With DFT-LDA, we obtain for K2Na2SSe in P4mm, No. 99 a volume per atom of 25.3 Å^3/atom.
Calculations on Nb2Se3 in P21/m, No. 11 with DFT-LDA yield a volume per atom of 19.0 Å^3/atom. Experimentally, it has a volume of 20.02 Å³/atom (diffraction).
Calculations on MoPt in Pmma, No. 51 (-1% [100] uniaxial strain) with MS0 yield a volume per atom of 14.7 Å^3/atom.
Calculations on KSr2BiF8 in I4/mmm, No. 139 with DFT (r2SCAN) yield a volume per atom of 16.2 Å^3/atom.
Calculations on WMo3Se8 in P-6m2 with r2SCAN+D3(BJ) yield a volume per atom of 20.5 Å^3/atom.
Calculations on Ti5WRu4 in P4/mmm (at 4 GPa) with MACE-MPA-0 (machine-learned potential) yield a volume per atom of 14.6 Å^3/atom.
With r2SCAN+rVV10, we obtain for FrSnSe2S in P-1, No. 2 a volume per atom of 32.8 Å^3/atom.
With DFT (r2SCAN), we obtain for InAl3As4 in Pc, No. 7 a volume per atom of 24.1 Å^3/atom.
Calculations on Ga2TaO5 in I4/m with DFT (r2SCAN) yield a volume per atom of 12.2 Å^3/atom.
With TM, we obtain for ScPd2Cd in Fm-3m, No. 225 a volume per atom of 17.1 Å^3/atom.
With r2SCAN+rVV10, we obtain for La4AsS3 in Pm-3m, No. 221 a volume per atom of 26.3 Å^3/atom.
Calculations on In6PAs5 in C222, No. 21 with PET-MAD-S 1.6 (machine-learned potential) yield a volume per atom of 27.9 Å^3/atom.
With DFT (PBEsol), we obtain for ZrW2Mo2C5 in P3m1, No. 156 a volume per atom of 10.7 Å^3/atom.
With PET-MAD-S 1.6 (machine-learned potential), we obtain for CoNi5S8 in F-43m, No. 216 (+1.6% [110] uniaxial strain) a volume per atom of 14.7 Å^3/atom.
With DFT-LDA, we obtain for Ag2In2SSe3 in C2, No. 5 a volume per atom of 25.7 Å^3/atom.
With PET-OMat-S (machine-learned potential), we obtain for Ti2Fe in I4/mmm, No. 139 (ε_biax = +1.5% in the (110) plane) a volume per atom of 14.3 Å^3/atom.